compound & space group & case & theory & remark & result & observed \\
\hline
Hf3TiBi2As2 & P-3m1 & P-3m1 order with 0% unlike pairs & hybrid DFT (HSE06) & - & calculated bandgap 0.0 eV & - \\
(110)-oriented RhPdZnGa surface & P4mm, no. 99 & 6.4 Å thick layer & TASK & - & electron work function 4.3 eV & - \\
Ho$_{3}$Os & Pnma, no. 62 & - & DFT (r2SCAN) & - & reflectivity (450 nm) 52 %; reflectivity (550 nm) 52 %; reflectivity (633 nm) 52 %; reflectivity (650 nm) 52 % & - \\
(101)-oriented CsBa$_{2}$Sr$_{2}$Ca$_{2}$H$_{5}$S$_{4}$ surface & I4/mmm, no. 139 & - & DFT (r2SCAN) & - & surface formation energy 0.6 J/m^2 & - \\
Sc4In2O9 & P-3c1 & Mg on In's site & r²SCAN with HSE06 band edges & further charges may be stable & zero-phonon line energy E$_{ZPL}$ for capture of an electron by the defect with charge 0 4.47 eV; relaxation energy E$_{rel}$ (electron capture, initial charge 0) 1.15 eV; average phonon energy for electron capture in charge state 0 57 meV; Huang–Rhys factor (lower bound) for electron capture in the 0 charge state 20.1; classical barrier for nonradiative electron capture in the 0 charge state 2.37 eV; vertical emission energy for radiative electron capture by the 0 state 3.31 eV & - \\
Fm-3m CoO(100) on F-43m BN(110) & - & - & r²SCAN+rVV10 with HSE06 band edges & - & valence band offset (film relative to the substrate) 1.78 eV; conduction band offset (film relative to the substrate) -0.40 eV & - \\
ordered SrGa$_{1.5}$Al$_{2.5}$ & Ibam, no. 72 & - & DFT (r2SCAN) & - & unscreened free-electron (Drude) plasma energy 3.76 eV; minimum Drude plasma frequency over polarization directions 2.24 eV; ħω of the lowest plasmon 13.00 eV; solar absorptance at zero transmittance 40 %; fraction of daylight transmitted by a 10-nm-thick film 13 %; spectral width of the indefinite-permittivity range 0.03 eV & - \\
Ce$_{3}$UO$_{8}$ & R$\bar{3}$m, no. 166 & - & r²SCAN+U & - & current spin polarization 100 % & - \\
Sr$_{2}$NbVO$_{6}$ & C2/m, no. 12 & - & r²SCAN+U & - & mean atoms-in-molecules (AIM) basin volume for Sr 15.8 Å3; mean atoms-in-molecules (AIM) basin volume for Nb 8.7 Å3; mean atoms-in-molecules (AIM) basin volume for V 7.6 Å3; mean atoms-in-molecules (AIM) basin volume for O 12.8 Å3 & - \\
Cu$_{2}$Te & C2/m, no. 12 & - & r²SCAN+rVV10 & - & calculated bandgap 0.0 eV & Cu2Te (phase not stated): optical gap = 1.08 eV \\
tetragonal BaTiO3 & P4mm & Hf on Ba's site, in the growth that favours it most & r²SCAN with HSE06 band edges & further charges may be stable; By its imaginary polar vibration the perfect crystal would distort at 0 K, and these numbers are for the undistorted form & defect formation energy at the valence band maximum (q = +2) -4.79 eV & - \\
In4S5Br & - & sheet, close pair & hybrid DFT (HSE06) & doubtful: it includes the strain energy of another functional's geometry & pair interaction energy E$_{int}$ (negative values indicate attraction) -0.817 eV & - \\
Ba$_{2}$AgBi & Fm$\bar{3}$m, no. 225 & holes & r²SCAN with spin–orbit coupling & The undoped crystal's own electrons and holes change the coefficient by 10 μV/K or more up to 10¹⁸ per cm³ at 300 K, up to 10¹⁹ at 600 K and up to 10²⁰ at 900 K, and the second set's often at heavier doping and lower temperature too. Those values, of which some even have their sign reversed, hang on the gap, and on giving electrons and holes the same relaxation time. r2SCAN usually makes a gap too narrow. HSE06 gives these bands a gap of 0.23 eV & absolute Seebeck coefficient S(T = 600 K) at doping level N = 1e+18 cm⁻³ -13 μV K⁻¹; absolute Seebeck coefficient S(T = 600 K) at doping level N = 1e+19 cm⁻³ 147 μV K⁻¹; absolute Seebeck coefficient S(T = 600 K) at doping level N = 1e+20 cm⁻³ 200 μV K⁻¹; absolute Seebeck coefficient S(T = 600 K) at doping level N = 1e+21 cm⁻³ 85 μV K⁻¹ & - \\
LiTl4F5 & I4/m & - & SCAN+rVV10 & - & calculated bandgap 2.8 eV & - \\
K$_{3}$P$_{6}$N$_{11}$ & P4$_{1}$32, no. 213 & K$_{\mathrm{i}}$ & r²SCAN with HSE06 band edges & - & (+/0) thermodynamic transition level above the valence band edge 4.96 eV & - \\
As$_{2}$S & Cmcm, no. 63 & - & r²SCAN+rVV10 & - & calculated minimum vertical gap between the valence and conduction bands 0.21 eV & - \\
Mo$_{12}$P$_{7}$ & P$\bar{6}$, no. 174 & - & DFT (r2SCAN) & - & number of electrons in occupied 4d states per Mo atom 5.4; occupied Mo 4d band centre relative to E$_{F}$ -3.17 eV; number of electrons in occupied 3p states per P atom 3.4; occupied P 3p band centre relative to E$_{F}$ -5.41 eV & - \\
BaIr$_{4}$Se$_{8}$ & C2/m, no. 12 & - & DFT (r2SCAN) & - & slope of E$_{g}$ versus pressure -0.1 meV/GPa; calculated slope of E$_{g}$ versus the natural logarithm of volume 0.01 eV; calculated V(∂E$_{g}$^dir/∂V) -0.93 eV; bulk modulus 97.4 GPa & - \\
ilmenite-type ZnGeO$_{3}$ & R$\bar{3}$, no. 148 & - & N12-SX & - & calculated bandgap 4.6 eV & - \\
Mg$_{2}$TiSnO$_{6}$ & R3, no. 146 & holes & HSE06 with spin–orbit coupling & - & peak thermoelectric power factor per relaxation time at 300 K 30 ×10¹⁰ W/(m K² s); peak thermoelectric power factor per relaxation time at 600 K 43 ×10¹⁰ W/(m K² s); peak thermoelectric power factor per relaxation time at 900 K 44 ×10¹⁰ W/(m K² s) & - \\
tetragonal ZnLi2GeS4 & I-42m, no. 121 & - & DFT (r2SCAN) & doubtful & CBM effective mass 0.42 m_0 & - \\
BeSiAs$_{2}$ & P$\bar{4}$m2, no. 115 & - & hybrid DFT (HSE06) & - & calculated minimum vertical gap between the valence and conduction bands 1.59 eV; calculated band gap including spin-orbit coupling 1.22 eV & - \\
Rb$_{5}$KI$_{6}$ & C2/m, no. 12 & - & r²SCAN shifted to the HSE06 gap with spin–orbit coupling & - & long-wavelength refractive index 1.70; high-frequency dielectric constant 2.90; refractive index at a wavelength of 589 nm 1.74; long-wavelength birefringence 0.000; Δn at 589 nm 0.000; Abbe value 26 & - \\
monolayer h-BN/ruthenium(11$\bar{2}$0) & - & - & r²SCAN+rVV10 with HSE06 band edges & - & n-SBH 2.245 eV; p-SBH 3.376 eV & - \\
Bi$_{4}$(P$_{2}$S$_{6}$)$_{3}$ & P2$_{1}$/c, no. 14 & - & r²SCAN+rVV10 shifted to the HSE06 gap & - & calculated absorption onset relative to the band gap 0.32 eV; energy at which direct absorption first reaches 10 per micrometre 3.10 eV; direct absorption coefficient at 589 nm 0.00 per μm; ideal solar conversion efficiency of a 0.5 micron thick PV cell without phonon-assisted absorption 7.8 % & - \\
Hf$_{2}$CN & R$\bar{3}$m, no. 166 & - & DFT (r2SCAN) & - & principal plasma energy ratio ħω_p,mid/ħω_p,max 1; flat-surface solar absorptance 37 %; visible light transmittance of a film 10 nm thick 70 %; localized surface plasmon resonance quality factor −ε$_{1}$/ε$_{2}$ at 800 nm 3.801; spectral reflectance at 800 nm 87 %; difference in reflectivity between polarization directions at a wavelength of 800 nm 9 points & - \\
Rb$_{5}$LiNiSi$_{2}$O$_{8}$ & C2/c, no. 15 & - & r²SCAN+U & - & number of electrons in occupied 4p states per Rb atom 6.0; band center ε_4p − E$_{VBM}$ of occupied Rb states -10.19 eV; number of electrons in occupied 3d states per Ni atom 8.5; band center ε_3d − E$_{VBM}$ of occupied Ni states -1.17 eV; number of electrons in occupied 3p states per Si atom 0.9; band center ε_3p − E$_{VBM}$ of occupied Si states -4.02 eV & - \\
TiTaIrNi$_{5}$ & Pmm2, no. 25 & (010) biaxial strain, ε$_{∥}$ = -1.5%, ε$_{⊥}$ = 0 & DFT-PBEsol & - & strain energy 9.927 meV atom⁻¹; average in-plane stress (tensile positive) -9.091 GPa & - \\
δ-NbN & - & - & revTPSS & - & elastic stiffness coefficient c$_{33}$ 732 GPa; elastic stiffness coefficient c$_{44}$ 73.0 GPa; elastic stiffness coefficient c$_{66}$ 73.0 GPa & C44 = 117 GPa (295 K, neutron scattering) \\
ZrPtZn$_{11}$ & C2/m, no. 12 & - & DFT (r2SCAN) & - & volume per atom 15 Å³ per atom & - \\
ordered CdSnSb$_{0.5}$P$_{1.5}$ & C2, no. 5 & V$_{\mathrm{Cd}}$ & r²SCAN+rVV10 with HSE06 band edges & further charges may be stable & emission FWHM at 300 K for electron capture in charge state -1 0.21 eV & - \\
BiSbS$_{3}$ & Pnma, no. 62 & - & r²SCAN+D4 & - & elongation of the equilibrium morphology 1.06; degree of flatness of the equilibrium particle shape 1.66; fraction of the Wulff shape covered by the predominant {hkl} family 34 %; weighted surface energy of the Wulff shape 0.32 J/m^2; 5 nm particle formation energy -0.311 eV/atom; degree of sphericity of the equilibrium crystal habit 0.86 & - \\